With r²SCAN with HSE06 band edges, we obtain for V vacancy in AlV3O9 (C2/c) (site 8f at 0.12 0.1 0.18) (remark: further charges may be stable) an unpaired-spin count for q = +1 of 2, an unpaired-spin count for q = -1 of 2, an unpaired-spin count for q = -2 of 1 and an unpaired-spin count for q = -3 of 0.00.
With r²SCAN+rVV10 with HSE06 band edges, we obtain for P4/nmm BiOBr(001) on P4/nmm NdSF(001), fit 2 (remark: 4f levels left out) a VBM of BiOBr relative to NdSF of -0.981 eV and a CBM of BiOBr relative to NdSF of -0.240 eV.
With DFT-r2SCAN, we obtain for Mg on Hf's site next to Mg on Hf's site in monoclinic HfO2 (P21/c) (remark: the host may rearrange around Mg_Hf–Mg_Hf(-1)) a (-2/-1) double acceptor level above the valence band of 0.81 eV.
Calculations on In0.0625Al0.75Ga0.1875Sb/GaSb, (001) orientation, at the in-plane lattice constant of GaSb with HSE06+SOC yield a CBM of GaSb relative to In0.0625Al0.75Ga0.1875Sb of -0.416 eV, a VBM of In0.0625Al0.75Ga0.1875Sb relative to GaSb of -0.311 eV, a computed energy gap of In0.0625Al0.75Ga0.1875Sb of 1.317 eV and a computed energy gap of GaSb of 0.589 eV.
Calculations on Pt5Se6Te4 (P3m1) with r²SCAN+D3(BJ) yield a min. optical phonon freq. at Γ (imag. as negative) of 22.00 cm^-1.
With PBE0-1/3, we obtain for C3H6O (P21/c) (at 3 GPa) a computed minimum direct energy gap of 6.903 eV.
Calculations on tetragonal Al3Co2Mn (P4/mmm) with DFT-r2SCAN yield a Mn 3d contribution to N(EF) in states per eV per Mn atom of 0.67, a Co 3d contribution to N(EF) in states per eV per Co atom of 0.31 and an Al 3p contribution to N(EF) in states per eV per Al atom of 0.11.
Calculations on ErNiSn (Pnma) with DFT-r2SCAN yield an atomic volume of 19.7 Å³/atom. Experimentally, ErNiSn (Pnma) has a volume of 19.88 Å³/atom (diffraction).
With DFT-r2SCAN, we obtain for orthorhombic La2OSeCl2 (Pmc21) a CBM effective mass of 1.40 m_0.
Calculations on PrCd3P3 (P63/mmc) with r²SCAN+SOC (remark: The undoped crystal's own electrons and holes change the coefficient by 10 μV/K or more up to 10¹⁸ per cm³ at 600 K and up to 10¹⁹ at 900 K, and the second set's often at heavier doping and lower temperature too. Those values hang on the gap, and on giving electrons and holes the same relaxation time. r2SCAN usually makes a gap too narrow. In the DFT code and without spin-orbit coupling, HSE06 gives these bands a gap of 0.98 eV) yield a σa/τ (undoped, 300 K) of 1.9e-05 ×10¹⁸ per Ω m s, a σa/τ (undoped, 600 K) of 0.025 ×10¹⁸ per Ω m s and a σa/τ (undoped, 900 K) of 0.37 ×10¹⁸ per Ω m s.
Calculations on monoclinic silver fluorosulfonate (C2/m) with r²SCAN+rVV10 yield a F 2p orbital occupancy per atom of 5.4 and a centroid of the occupied F 2p PDOS (E_VBM = 0) of -6.04 eV.
Calculations on orthorhombic UPbAgS4 (Imma) with r²SCAN+rVV10 yield an absolute local spin moment on U including SOC of 1.09 Bohr magnetons.
With HSE06+SOC, we obtain for Ga0.1875In0.8125As/GaSb0.25As0.75, (001) orientation, at the in-plane lattice constant of InP a CBM of GaSb0.25As0.75 relative to Ga0.1875In0.8125As of 0.385 eV, a VBM of Ga0.1875In0.8125As relative to GaSb0.25As0.75 of -0.206 eV, a computed energy gap of Ga0.1875In0.8125As of 0.421 eV and a computed energy gap of GaSb0.25As0.75 of 0.600 eV.
With DFT-r2SCAN, we obtain for Zr2CuGe2 (C2/m) an atomic volume of 17.2 Å³/atom.
With r²SCAN+U, we obtain for a V(Mo)^{0} center in orthorhombic iron(III) molybdate a vacancy-induced Δμ_tot of 0.00 Bohr magnetons.
Calculations on orthorhombic CdAu2 (Immm) with BEEF-vdW yield an electronic DOS in a window of about ±0.2 eV centered on the Fermi energy of 0.297 states/eV per atom and a ⟨vF⟩ of 13.33 10⁵ m/s.
With SOGGA11, we obtain for monoclinic AlGa2SbAs2 (Cm) a formation energy of -0.26 eV atom⁻¹.
With DFT-r2SCAN, we obtain for monoclinic CuPt8Ni2 (C2/m) a D(EF) with spin-orbit interaction of 0.92 per eV per atom and a binding energy per atom relative to free atoms (SOC included) of 5.01 eV atom⁻¹.
With DFT-r2SCAN, we obtain for tetragonal Ni4ScGe2 (P42/mnm) a CIE 1976 lightness of 80, a CIELAB a* of 3, a color parameter b* of 6 and a CIELAB chroma of 7.
With DFT-HSE06, we obtain for tetragonal Ga2Sc4N (I4/mmm) (keeping the Y4Ga2N lattice) a computed band gap of 0.00 eV.
Calculations on a neutral Zn-on-Mo antisite in MoPd6Zn (P4/mmm) (32-atom cell) with r²SCAN+SOC yield an electronic DOS in a window of about ±0.4 eV centered on the Fermi energy of 0.639 states/eV per atom.
With DFT-r2SCAN, we obtain for the (001) surface plane of orthorhombic CuGd2RbS4 (Cmcm) (top layer a half layer of RbCuS, then S) an ESS − EV (filled surface states) of 0.48 eV and a directionally averaged tensile surface stress of 0.3 N/m.
Calculations on orthorhombic Ga3PtSc4 (Pmm2) with DFT-r2SCAN yield a density of states at the Fermi energy of 0.57 per eV per atom.
Calculations on santite (KB5O6(OH)4·2H2O) with r²SCAN+rVV10 yield a density-of-states mass md* for holes of 7.8 m_0, an effective density of states in the valence band at 300 K of 5.5e+20 cm⁻³ and a ΔE(VB1–VB2) of 0.00 eV.